DFT results

Q: What does r²SCAN give for Ag3SbCl2F6 (C2/m, monoclinic)?
A: The antimony electric field gradient (Vzz) is 2.08 ×10²¹ V/m², the EFG asymmetry parameter η at the Sb site is 0.24, the unsigned quadrupole coupling constant (QCC) of Sb is 27.3 MHz, the highest pure quadrupole resonance frequency of antimony is 8.11 MHz, the chlorine electric field gradient (Vzz) is 7.71 ×10²¹ V/m² and the EFG asymmetry parameter η at the Cl site is 0.99.

Task: estimate the PBE0 result for a pair made of a S-on-O substitution and interstitial F in monoclinic hafnia (P2_1/c, monoclinic) (remark: S_O–F_i(+6) can rearrange into a lower defect; S_O–F_i(+6) may not be converged; S_O–F_i(+5) can rearrange into a lower defect; the host may rearrange around S_O–F_i(+5); S_O–F_i(+5) may not be converged; S_O–F_i can rearrange into a lower defect).
Answer: (6+/5+) thermodynamic transition level above the valence band edge 0.74 eV

Task: estimate the r²SCAN result for the (212) Cd3Ni surface (P4_2/mnm, tetragonal) (spin-unpolarized).
Answer: specific surface energy 0.94 J/m²

Task: estimate the r²SCAN result for Bi2O3 (bismuth(III) oxide) (Fdd2, orthorhombic) (spin-unpolarized).
Answer: cell volume per atom 17.7 Å^3/atom
Measurements on Bi2O3 (P-421c) find a volume of 16.88 Å³/atom (diffraction).

Task: estimate the r²SCAN+U result for W2SiO6 (Pnma, orthorhombic).
Answer: formation energy per atom -2.25 eV atom⁻¹

Task: estimate the HSE06+D3(BJ) result for C12H12Cl4AuN2 (P-1, triclinic) (P = 0.5 GPa).
Answer: calculated band-gap energy 0.00 eV

Task: estimate the r²SCAN+rVV10 result for bcc Li (100)/hexagonal HfB2 (11-20).
Answer: work per unit area to separate the interface into two free surfaces 2.86 J/m², shortest distance across the interface 2.28 Å and ΔΦ (Li relative to HfB2) -1.48 eV

Q: What does r²SCAN give for CdZn2S3 (I-4m2) (-1.5% biaxial strain in the (001) plane)?
A: The cell volume per atom is 21.1 Å^3/atom.

Task: estimate the HSE result for GaGeAt (Cmcm, orthorhombic).
Answer: calculated minimum direct energy gap 0.37 eV, calculated SOC-corrected band gap 0.18 eV and calculated minimum direct band gap with spin-orbit coupling 0.18 eV

Q: What does r²SCAN give for PtIrCoTa (Pmmm, orthorhombic)?
A: The mean Bader charge on tantalum atoms is 1.67 e, the mean Bader charge on cobalt atoms is 0.18 e, the mean Bader charge on iridium atoms is -0.88 e and the mean Bader charge on platinum atoms is -0.97 e.

Q: What does HSE06+SOC give for holes in Bi2MgTe4 (R-3m)?
A: The Seebeck coefficient α for a doping density of 1e+18/cm³ at 900 K is -73 μV/K, the Seebeck coefficient α for a doping density of 1e+20/cm³ at 900 K is 183 μV/K and the Seebeck coefficient α for a doping density of 1e+21/cm³ at 900 K is 122 μV/K.

Q: What does r²SCAN give for the (100) AlMg14LiO16 surface (Pmmm, orthorhombic)?
A: The specific surface energy is 1.05 J/m².

Q: What does r²SCAN+rVV10 give for GaLa3N (Imma, orthorhombic)?
A: The ε1 at 633 nm is -4.2 and the optical dielectric constant (imaginary part, 633 nm) is 19.

Q: What does r²SCAN give for CaSr4B3N6 (Im-3m, cubic)?
A: The strontium electric field gradient (Vzz) is -5.33 ×10²¹ V/m², the EFG asymmetry parameter η at the Sr site is 0.00, the unsigned quadrupole coupling constant (QCC) of Sr is 39.3 MHz, the highest pure quadrupole resonance frequency of strontium is 6.55 MHz, the calcium electric field gradient (Vzz) is 0.00 ×10²¹ V/m² and the boron electric field gradient (Vzz) is -3.49 ×10²¹ V/m².

Q: What does HSE give for Ga2Sr2S5 (Pbca, orthorhombic)?
A: The calculated band-gap energy is 3.72 eV.

Task: estimate the r²SCAN+U result for NiCuF5 (P-1, triclinic).
Answer: resistivity × MFP, worst axis 76.1 ×10⁻¹⁶ Ω m² and current spin polarization 100 %

Task: estimate the r²SCAN+SOC result for conduction-band electrons in SrUO4 (strontium uranate) (R-3m, rhombohedral) (remark: The electrons are so heavy that they may hop rather than move in bands, which the calculation assumes).
Answer: maximum S²σ/τ at 300 K 18 ×10¹⁰ W/(m K² s), maximum S²σ/τ at 600 K 18 ×10¹⁰ W/(m K² s) and maximum S²σ/τ at 900 K 15 ×10¹⁰ W/(m K² s)

Task: estimate the r²SCAN result for GaNb5P2 (I4/mcm, tetragonal).
Answer: shear modulus μ 114 GPa, Young's modulus (Y) 286 GPa, Poisson's ratio ν 0.26, density 7.75 g/cm^3, hydrostatic bulk modulus 195 GPa and universal anisotropy index A^U 0.01

Task: estimate the r²SCAN+rVV10 result for SnGeSe2 (Pm, monoclinic) (uniaxial strain ∥ [010]: +1.5%).
Answer: a 8.979 Å, lattice constant b 4.029 Å, cell length c 11.32 Å, density 5.667 g/cm^3, mean nearest-neighbor separation 2.630 Å and smallest first-neighbour distance of selenium 2.536 Å

Task: estimate the r²SCAN result for the (131) NiTmGe2 surface (Cmcm, orthorhombic) (Ni termination above Ge).
Answer: specific surface energy 1.03 J/m²

Task: estimate the r²SCAN+rVV10 result for Sr3Ge2P4 (P21/c).
Answer: lattice thermal conductivity along the most conductive direction at 300 K (BTE, r2SCAN) 5.20 W/m-K

Q: What does r²SCAN give for Al3Nd2Si (P6/mmm, hexagonal)?
A: The incompressibility is 77 GPa.

Task: estimate the r²SCAN result for Zn5Ni2Y (Immm, orthorhombic).
Answer: electron occupation of the 4d subshell per yttrium atom 2.5, occupied Y 4d band center relative to the Fermi level -2.15 eV, electron occupation of the 3d subshell per nickel atom 9.1, occupied Ni 3d band center relative to the Fermi level -1.81 eV, electron occupation of the 3d subshell per zinc atom 10 and occupied Zn 3d band center relative to the Fermi level -7.39 eV

Task: estimate the HSE06+D3 result for C2H3P (Cmc2_1, orthorhombic) (in the C2H3As lattice).
Answer: mean nearest-neighbor separation 1.227 Å and P-site bond distance averaged over the first neighbor shell 1.538 Å